{"formula": "sillenite Bi12GeO20", "case": "vanadium substitutional on Ge", "xc": "r2SCAN with HSE06 band edges", "remark": "further charges may be stable", "transition level above valence band (+1/0) [eV]": 3.04}
{"formula": "NbVRu3Si2", "sg": "R3m", "xc": "HSE06", "computed band gap [eV]": 0.68}
{"formula": "niggliite (PtSn)", "xc": "LDA", "volume [Å³ per atom]": 19.6, "expt.": "volume = 19.78 Å³/atom (diffraction)"}
{"formula": "hafnium indium carbide MAX phase", "xc": "r2SCAN", "resistivity times mean free path along worst axis [×10⁻¹⁶ Ω m²]": 67.7}
{"formula": "cubic magnesium oxide", "sg": "Fm-3m", "case": "B substitutional on Mg", "xc": "r2SCAN with HSE06 band edges", "transition level above valence band (+1/0) [eV]": 5.52, "transition level below conduction band (+1/0) [eV]": 1.02, "transition level above valence band (0/-1) [eV]": 6.27}
{"formula": "tetragonal Ca2Pt7AlSi3", "sg": "I-4m2", "xc": "r2SCAN", "reflectance (450 nm) [%]": 55, "reflectance (550 nm) [%]": 59, "reflectance (633 nm) [%]": 58, "reflectance (650 nm) [%]": 58}
{"formula": "hexagonal CoTa3S6", "sg": "P6_322", "xc": "r2SCAN", "log moment slope with log volume": 0.52, "hydrostatic bulk modulus [GPa]": 86.6}
{"formula": "orthorhombic LaNi4Ga", "sg": "Cmmm", "xc": "PET-OMat-S (machine-learned potential)", "remark": "without LO-TO splitting", "highest zone-center phonon [cm⁻¹]": 274}
{"formula": "V2MoTe5Se", "sg": "Cm", "xc": "r2SCAN+rVV10", "electrons per atom (filled shells, V 3d)": 3.9, "band centre from the valence band top (filled shells, V 3d) [eV]": -1.62, "electrons per atom (filled shells, Mo 4d)": 5.3, "band centre from the valence band top (filled shells, Mo 4d) [eV]": -2.52, "electrons per atom (filled shells, Te 5s)": 1.8, "band centre from the valence band top (filled shells, Te 5s) [eV]": -11.21}
{"formula": "rhombohedral NiTi3S6", "sg": "R-3", "case": "neutral vacancy on the Ni sublattice, Ni-rich regime", "xc": "r2SCAN", "unrelaxed formation energy [eV]": 0.59, "change of net moment [μB]": -0.2}
{"formula": "TiSe2–1L PdSe2 interface", "xc": "r2SCAN+rVV10 with HSE06 band edges", "remark": "this method failed a lab check: a barrier's change between two contacts, against spectra", "electron barrier [eV]": 1.59, "hole barrier [eV]": 0.652}
{"formula": "monoclinic Rb3Ac2US6", "sg": "C2/m", "xc": "HSE06", "computed least direct gap [eV]": 1.28}
{"formula": "SbTeS3", "sg": "P21/m", "case": "(110) surface", "xc": "r2SCAN+rVV10", "remark": "perhaps lowered by a distortion", "surface energy [J/m²]": 0.11}
{"formula": "trigonal TaNb2MoCo8", "sg": "P3m1", "xc": "PBEsol+DMFT", "largest lasting moment of a d shell in the paramagnet [μB]": 0.422, "largest instantaneous moment of a d shell [μB]": 1.821, "mass enhancement of the quasiparticles": 1.491}
{"formula": "orthorhombic strontium trisulfide", "sg": "Aea2", "xc": "r2SCAN+rVV10 and r2SCAN", "mean longitudinal polar phonon [meV]": 17}
{"formula": "hexagonal V4AlC2P", "sg": "P-6m2", "xc": "r2SCAN", "elastic constant (C11) [GPa]": 373, "elastic constant (C12) [GPa]": 84.4, "elastic constant (C13) [GPa]": 136, "elastic constant (C33) [GPa]": 358, "elastic constant (C44) [GPa]": 182}
{"formula": "tetragonal Sr3ScIn4", "sg": "P4/mmm", "xc": "r2SCAN", "field gradient Vzz (Sc) [×10²¹ V/m²]": 1.97, "field gradient's asymmetry (Sc)": 0.00, "quadrupole coupling size (Sc) [MHz]": 10.5, "highest NQR line (Sc) [MHz]": 2.24}
{"formula": "tetragonal BaAg4In2", "sg": "I4/mcm", "xc": "r2SCAN", "shear modulus [GPa]": 19.6, "Young's modulus [GPa]": 53.1, "Poisson ratio": 0.36, "density [g/cm³]": 8.00, "hydrostatic bulk modulus [GPa]": 62.1, "universal anisotropy index": 1.3}
{"formula": "rhombohedral ZnInPS", "sg": "R3m", "case": "Al substitutional on Zn", "xc": "HSE06", "transition level above valence band (+1/0) [eV]": 1.68, "transition level below conduction band (+1/0) [eV]": 0.02}
{"formula": "a-Al38.4Sr2O59.6", "xc": "r2SCAN+rVV10", "remark": "a learned potential made the glass", "electronic dielectric constant": 2.85, "static dielectric constant": 9.53}
{"formula": "triclinic C15H19NO2S", "sg": "P-1", "xc": "r2SCAN+rVV10", "energy above hull [meV/atom]": 229, "cohesive energy [eV/atom]": 4.66, "density [g/cm³]": 1.35}
{"formula": "orthorhombic Ba7TeSe5", "sg": "Cmcm", "case": "(0 1 0) facet, terminated by 2 Ba over 2 Ba and Te", "xc": "r2SCAN+rVV10", "work function [eV]": 2.80}
{"formula": "C6H10CuN2O6S", "sg": "P-1", "xc": "r2SCAN+rVV10", "electron mass (at 12° from a) [m_e]": 9.3, "electron mass (at 12° from b) [m_e]": 38}
{"formula": "tetragonal BaCa2SbP", "sg": "P4mm", "case": "for T = 600 K", "xc": "r2SCAN+rVV10", "frequency below which heat is carried (50%) [cm-1]": 39, "frequency below which heat is carried (90%) [cm-1]": 241}